Simulation summary

C14H8Se2 (P21/c) was studied in rVV10, where its B_0 equals 13 GPa. Within r2SCAN meta-GGA, Zr2Ti3Nb2 (C2/m) is found to have a plasma frequency of 2.89 eV, a root mean square (RMS) electron velocity on the Fermi surface of 2.30 ×10⁵ m/s, a ρλ of 14.7 ×10⁻¹⁶ Ω m², a minimum plasma energy ħω_p of 2.79 eV, a maximum plasma frequency of 3.05 eV and a resistivity × MFP along the best axis of 13.8 ×10⁻¹⁶ Ω m². A Si-on-Hf antisite next to a Si-on-Hf antisite in HfSiO4 (I4_1/amd) was studied in HSE06 hybrid DFT (remark: some electrons of Si_Hf–Si_Hf(-4) may be the host's own; Si_Hf–Si_Hf(-4) may not be converged), where its E_b for Si_Hf′′ + Si_Hf′′ → (Si_Hf–Si_Hf)′′′′ (positive if bound) equals 0.57 eV. A dilute Au solute in TiVMn2 (P4/mmm) was studied in r2SCAN meta-GGA (remark: it replaces Ti), where its heat of solution ΔH_sol at the solubility limit equals 0.46 eV, its solute relaxation volume equals 21.5 Å³ per solute atom and its magnetic moment m of the solute equals 0.1 μB. YRu2RhGa4 (R-3m) was studied in r2SCAN meta-GGA, where its elastic tensor component C11 equals 273 GPa, its elastic tensor component C12 equals 121 GPa, its elastic tensor component C13 equals 84.4 GPa, its elastic tensor component C33 equals 156 GPa, its elastic tensor component C44 equals 71.8 GPa and its elastic tensor component C14 equals -38.9 GPa. Ba2Al7Si (001) (P-4m2) (terminated by Ba over Al and 2 Al) was studied in r2SCAN meta-GGA, where its work function φ equals 2.0 eV. Within r2SCAN meta-GGA, V4SiSb2 (I4/mcm) is found to have a Si–Si nearest-neighbor distance of 2.36 Å, a NN V–Si separation of 2.51 Å and a NN V–Sb separation of 2.71 Å. Ca2PtSn (P21/m) was studied in r2SCAN meta-GGA, where its imaginary part of the interband dielectric function at 3 eV equals 8.9 and its imaginary part of the interband dielectric function at 5 eV equals 6.0. A neutral Zn vacancy in LaPt2Zn4 (P4_2/mnm) (28-atom supercell, referenced to the pure elements) was studied in PET-OMat-S (machine-learned potential), where its E_form equals 1.1 eV. Within r2SCAN+rVV10 with HSE06 band edges, I4/mmm Ba2ZnN2(110) on Cmc2_1 Zn2PN3(100) is found to have a valence band offset E_v(Ba2ZnN2) − E_v(Zn2PN3) of 0.82 eV and a conduction band offset E_c(Ba2ZnN2) − E_c(Zn2PN3) of -2.21 eV. Within r2SCAN meta-GGA, ScCoSn (Cmcm) is found to have a Sc 3d projected DOS at the Fermi level (states/eV per Sc atom) of 0.52, a Co 3d projected DOS at the Fermi level (states/eV per Co atom) of 0.77, a Sn 5s projected DOS at the Fermi level (states/eV per Sn atom) of 0.026 and a Sn 5p projected DOS at the Fermi level (states/eV per Sn atom) of 0.32. Within MVS, PuRu2Si2 (Fmmm) (remark: not the ground state) is found to have a D(E) averaged from about 0.4 eV below to about 0.4 eV above E_F of 0.585 states/eV per atom and a maximum site-projected spin moment of 4.854 μB. LiTl2US4 (P2/m) was studied in r2SCAN meta-GGA, where its electron effective mass at 6° from the a axis equals 6.3 mₑ, its conduction-band effective mass at 6° from the normal to the (001) plane equals 8.8 mₑ and its electron effective mass m_e* along the b direction equals 9.3 mₑ. CdZn4Te4Se (Imm2) was studied in r2SCAN+rVV10 shifted to the HSE06 gap, where its static index of refraction (electronic only) equals 2.68, its optical dielectric constant equals 7.21, its 589 nm refractive index equals 3.03, its birefringence in the long-wavelength limit equals 0.012, its birefringence at 589 nm equals 0.031 and its photon energy hν at the 1 per micron onset of direct absorption equals 2.11 eV. Within RPBE, the (031) surface of ScO (Pmmn) is found to have an E_ads(H) from RPBE of -0.80 eV. La2GaSi2 (C2/m) was studied in r2SCAN meta-GGA, where its B_0 equals 72 GPa. BaLaAuO4 (I4mm) was studied in r2SCAN+D4, where its D(E) averaged from about 0.2 eV below to about 0.2 eV above E_F equals 0.379 states/eV per atom. La5Ni2Ga (I4/mcm) was studied in r2SCAN meta-GGA, where its 4s orbital population per Ga atom (occupied states) equals 1.2, its normalized first moment of the occupied Ga 4s projected density of states about E_F equals -5.83 eV, its 4p orbital population per Ga atom (occupied states) equals 2.2 and its normalized first moment of the occupied Ga 4p projected density of states about E_F equals -1.19 eV. MgAg2Al (P4/mmm) was studied in r2SCAN meta-GGA, where its plasma frequency equals 7.25 eV, its root mean square (RMS) electron velocity on the Fermi surface equals 13.0 ×10⁵ m/s, its ρλ equals 12.6 ×10⁻¹⁶ Ω m², its minimum plasma energy ħω_p equals 6.57 eV, its maximum plasma frequency equals 7.57 eV and its resistivity × MFP along the best axis equals 11.7 ×10⁻¹⁶ Ω m². Within HSE06 + SOC, electrons in the conduction band of BiSeI (Pnma) is found to have a thermoelectric power at 900 K and a carrier density of 1e+18 cm⁻³ of -654 μV/K, a thermoelectric power at 900 K and a carrier density of 1e+19 cm⁻³ of -459 μV/K, a thermoelectric power at 900 K and a carrier density of 1e+20 cm⁻³ of -260 μV/K and a thermoelectric power at 900 K and a carrier density of 1e+21 cm⁻³ of -68 μV/K. kyanite (Al2SiO5) was studied in r2SCAN meta-GGA, where its percentage change in lattice constant a for a volume change of 1% equals 0.35, its Δb/b (%) per 1% ΔV/V equals 0.34 and its percentage lattice strain Δc/c at 1% volume dilatation equals 0.30. Within EAM (force field), Ni3Cu5 (P4mm) (+2% uniaxial strain along [110]) is found to have a total energy per atom referenced to zero strain of 2.032 meV atom⁻¹ and a uniaxial stress (tension positive) of 2.661 GPa. Mg(ClO4)2·2H2O (20-1) (C2/m) (terminated by 2 H over O) was studied in r2SCAN+rVV10, where its outward relaxation of surface H atoms relative to the slab center equals -0.50 Å. Within PBE0, Al on Zr's site next to Ti on Hf's site in HfZrO4 (Pc) (an ordered alloy) (remark: the host may rearrange around Al_Zr–Ti_Hf(+1); the host may rearrange around Al_Zr–Ti_Hf(+2)) is found to have a (2+/+) thermodynamic transition level above the valence band edge of 0.82 eV. Within r2SCAN with HSE06 band edges, a Zr-for-Y substitution in zircon-type YVO4 (in the growth limit that most favours this defect) (remark: further charges may be stable) is found to have a defect formation enthalpy with the Fermi energy at midgap of -0.81 eV. Yb2BeSi2O7 (P-42_1m) was studied in r2SCAN meta-GGA, where its calculated energy gap equals 0.1 eV. La2Ni4SbP3 (P-4m2) was studied in r2SCAN meta-GGA, where its B_0 equals 130 GPa. Within r2SCAN meta-GGA, wurtzite AlP (P63mc) (+1.6% biaxial strain in the (0001) plane) is found to have a calculated lowest direct bandgap of 2.601 eV. Measurements on unstrained AlP (F-43m) find a smallest direct gap of 3.62 eV (experimental value from Madelung's handbook). Ag3TcBr2Cl6 (C2/m) was studied in r2SCAN+rVV10, where its total magnetic moment per atom equals 0.2 Bohr magnetons per atom. VWO5 (Pmn21) was studied in r2SCAN+U, where its E_form equals -2.3 eV per atom. Within PET-MAD-S 1.6 (machine-learned potential), Pb4SSe2Te (P4/mmm) (+1% biaxial strain in the (001) plane, other dimensions held) (remark: without LO-TO splitting) is found to have an ω_max(Γ) of 186 cm⁻¹. Within r2SCAN+U, V4O5F7 (P1) is found to have an elastic tensor component C24 of 13.3 GPa, an elastic tensor component C25 of 0.7 GPa, an elastic tensor component C26 of 1.4 GPa, an elastic tensor component C34 of -0.5 GPa, an elastic tensor component C35 of 0.7 GPa and an elastic tensor component C36 of -0.7 GPa.